## rock-salt lithium fluoride, +1% uniaxial deformation along [001]
PBEsol results
remark: doubtful
orientationally averaged effective hole mass (harmonic average): 2.252 m₀

## L1₁-ordered CuPt
WC results
volume per atom: 13.5 A^3/atom

## rubidium hafnium tin oxide Rb₂Hf₂SnO₇ (P1̄, triclinic)
HSE06 results
theoretical Eg: 4.88 eV

## EuOs4Sb12 (Im-3)
r2SCAN results
largest atomic magnetic moment: 6.86 Bohr magnetons
saturation magnetic polarisation Js: 0.16 T
magnitude of the spin polarization at the Fermi level: 39 %
min(E_non-FM) − EFM: 21 meV per magnetic atom
experimental value: saturation moment per atom 0.353 μB (filled skutterudite, single crystal, printed per Eu)

## intermetallic Ca₂Mn₅Ga₃ (I4/mmm, tetragonal)
r2SCAN results
remark: the magnetic order is undecided
largest atomic magnetic moment: 3.84 Bohr magnetons
saturation magnetic polarisation Js: 0.71 T
magnitude of the spin polarization at the Fermi level: 14 %
min(E_non-FM) − EFM: -95.5 meV per magnetic atom

## FeAg7O2 (R-3m)
r2SCAN results
largest atomic magnetic moment: 3.81 Bohr magnetons
saturation magnetic polarisation Js: 0.00 T
magnitude of the spin polarization at the Fermi level: 0.0 %
min(E_non-FM) − EFM: -35 meV per magnetic atom

## KAg3Br4 (Pm-3m)
PBEsol results
electron effective mass: 0.20 m₀

## B4 zinc monoxide
LDA results
volume per atom: 11.4 A^3/atom
experimental value: volume 11.90 Å³/atom (293 K, diffraction)